First-principles data

When orthorhombic NaEuSiO4 (Pnma, No. 62) is calculated with HSE06, the computed smallest direct gap is 3.42 eV.
When orthorhombic Eu2Ir3Ga9 (Cmcm, No. 63) is calculated with r2SCAN, the ΔE_f is -0.66 eV atom⁻¹.
We ran r2SCAN on RuB2 (Pmmn) (-0.5% biaxial strain in the (010) plane) and found that its lattice parameter along the a axis is 2.853 Å, its unit-cell parameter b is 4.657 Å, its c-axis length is 4.018 Å, its crystal density is 7.632 g/cm3, its average nearest-neighbor distance ⟨d_NN⟩ is 1.932 Å and its shortest Ru–neighbor distance in the first coordination shell is 2.151 Å. When RuB2 (orthorhombic layered, puckered boron honeycomb, Pmmn) is measured, a = 4.645, b = 2.865, c = 4.046 Å (powder x-ray diffraction, on the paper's own axes). When unstrained RuB2 (Pmmn) is measured, the density is 7.567 g/cm³ (X-ray).
When p-type conduction in monoclinic MoO3 (Pc, No. 7) is calculated with HSE06 + SOC, the peak τ-scaled power factor σS²/τ at 300 K is 15 ×10¹⁰ W/(m K² s), the peak τ-scaled power factor σS²/τ at 600 K is 41 ×10¹⁰ W/(m K² s) and the peak τ-scaled power factor σS²/τ at 900 K is 52 ×10¹⁰ W/(m K² s).
When hexagonal SrAuBi (P6_3/mmc, No. 194) is calculated with MACE-MPA-0+D3(BJ) (machine-learned potential), the frequency of the lowest Γ-point optical mode (negative values denote imaginary frequencies) is -28.85 cm⁻¹.
We ran an independent-particle absorption spectrum (r2SCAN+rVV10, shifted to HSE06's gap) on Rb2Te2 (Pbam) and found that its computed absorption onset offset E_onset − E_g is 0.57 eV, its birefringence Δn at 589 nm is 0.495 and its refractive index n (λ = 589 nm) is 2.31.
We ran GW (G0W0@r2SCAN) on rock-salt CaSe (Fm-3m, No. 225) and found that its computed smallest direct gap is 5.02 eV, its quasiparticle residue at the top of the valence band is 0.79, its Z factor at the conduction band edge is 0.81, its computed SOC-corrected band gap is 3.87 eV and its computed E_g^dir (with SOC) is 4.91 eV. Experiment gives CaSe (Fm-3m) a smallest direct gap of 4.9 eV (NaCl type, single crystal, 2 K, direct gap at X point) and a band gap of 3.85 eV (NaCl type, single crystal, 2 K, indirect, X conduction band to Gamma valence band).
When orthorhombic KPbPS4 (Pnma, No. 62) is calculated with r2SCAN+rVV10, the ΔE_f is -0.82 eV atom⁻¹.
When orthorhombic Sr3Zn3Ga8 (Immm, No. 71) is calculated with r2SCAN, the shortest Ga–Ga bond length is 2.63 Å, the minimum zinc–gallium bond distance d_min is 2.65 Å and the minimum strontium–gallium bond distance d_min is 3.17 Å.
When MnPo (F-43m) is calculated with r2SCAN+rVV10, the B_0 is 37 GPa.
When orthorhombic VFeIrPt (Pmmm, No. 47) is calculated with r2SCAN, the magnitude of the V spin magnetic moment with spin-orbit coupling is 1.56 μB, the magnitude of the Fe spin magnetic moment with spin-orbit coupling is 3.09 μB, the magnitude of the Ir spin magnetic moment with spin-orbit coupling is 0.36 μB and the spin contribution to the total magnetic moment with SOC is 1.72 μB per formula unit.
When Co_Zn in monoclinic Zn2Si2As3P (C2, No. 5) (under the most favorable growth conditions for the defect) is calculated with r2SCAN with HSE06 band edges, the defect formation energy of the +3 charge state for E_F at the valence band edge is 1.88 eV, the defect formation energy of the +2 charge state for E_F at the valence band edge is 1.70 eV, the defect formation energy of the +1 charge state for E_F at the valence band edge is 1.14 eV, the defect formation energy of the 0 charge state for E_F at the valence band edge is 1.02 eV, the defect formation energy of the -1 charge state for E_F at the valence band edge is 2.19 eV and the defect formation energy of the -2 charge state for E_F at the valence band edge is 4.41 eV.
We ran PBE0 on rhombohedral CaHf(BO3)2 (R-3, No. 148) and found that its computed bandgap is 7.75 eV.
We ran HSE06 on tetragonal RbK2Zn2F7 (I4/mmm, No. 139) and found that its computed bandgap is 6.66 eV.
We ran r2SCAN on rhombohedral Rb2RuTe3O12 (R-3m, No. 166) and found that its m_e* in the ab plane is 3.4 m₀ and its electron effective mass along c is 36 m₀.
When the 119Sn Mössbauer effect in rhombohedral K2AgSn3S8 (R3m, No. 160) is calculated with r2SCAN+rVV10, the Sn Mössbauer shift δ (w.r.t. CaSnO3 or SnO2) is 1.10 mm/s, the Sn Mössbauer ΔE_Q is -0.41 mm/s, the electric field gradient (EFG) V_zz at tin nuclei is 4.99 ×10²¹ V/m² and the EFG asymmetry (Sn) is 0.07.